Computed values

- LiPtAl₂ [Fm3̄m], compare: mixture: DFT-LDA volume in the local-density approximation 13.40 Å^3/atom, E_form calculated within the LDA -0.877 eV per atom [experimental value: volume 13.44 Å³/atom (diffraction)]
- Mg₃TeSe₂ [R3m], compare: mixture: DFT-LDA volume in the local-density approximation 27.49 Å^3/atom, E_form calculated within the LDA -1.088 eV per atom
- rhombohedral PbZrO₃ [R3c], compare: mixture: DFT-LDA volume in the local-density approximation 13.83 Å^3/atom, E_form calculated within the LDA -2.770 eV per atom [experimental value: PbZrO3 (Pbam): volume 14.25 Å³/atom (300 K, diffraction)]